Values from experiment

compound	volume of the unit cell (experimental) [Å³]
K2CeAg3Te4 (Pnma, Z = 4, diffraction)	1229
Cu3AsSe4 (tetragonal, sphalerite-like, I-42m, 16 atoms per cell)	339.9
H4C5N4O2 (P-1, Z = 2, 100 K, diffraction)	286.6
NaReO4 (I41/a, 24 atoms per cell, 295 K, neutron powder diffraction)	338.9
TbCo2Ge2 (I4/mmm, 10 atoms per cell, diffraction)	160
Gd3Al19Ni5 (Cmcm, 108 atoms per cell, diffraction)	1772
Zr2SnC (MAX phase, P63/mmc, 8 atoms per cell)	141.6
Ca2MgSi2O7 (åkermanite, P-421m, 24 atoms per cell)	308.2
CdC5N10H4 (P-1, 40 atoms per cell, 298 K, diffraction)	471.2
TlGaSe2 (I4/mcm, 16 atoms per cell)	416.1
Ca3Si4Ir4 (I-43m, 22 atoms per cell, diffraction)	408
C2H5ON9 (P21/c, 68 atoms per cell, 200 K, diffraction)	671.6
Nb5GaSn2 (I4/mcm, 32 atoms per cell, diffraction)	580.2
K3HS2O8 (C2/c, 56 atoms per cell, 293 K, diffraction)	795.5
Li3Pb (Fm-3m, Z = 4, 295 K, X-ray diffraction)	299
AlPO4 (β-quartz type, P6222, Z = 3, 923 K)	242
Zn3N2 (cubic, Ia-3, Z = 16)	924
AuSn (NiAs type, P63/mmc, 4 atoms per cell)	88.84
Hf6Ni16Ge7 (Mg6Cu16Si7 type, Fm-3m, 116 atoms per cell)	1563
NaLi2PO4 (Pnma, 32 atoms per cell, diffraction)	338.4
ZrIn3 (I4/mmm, Z = 2, powder X-ray diffraction)	176.6
C5H6S2 (P-1, Z = 2, 120 K, diffraction)	289.3
RbCl (rocksalt, Fm-3m, 8 atoms per cell)	279
HoN (Fm-3m, Z = 4, powder)	115.1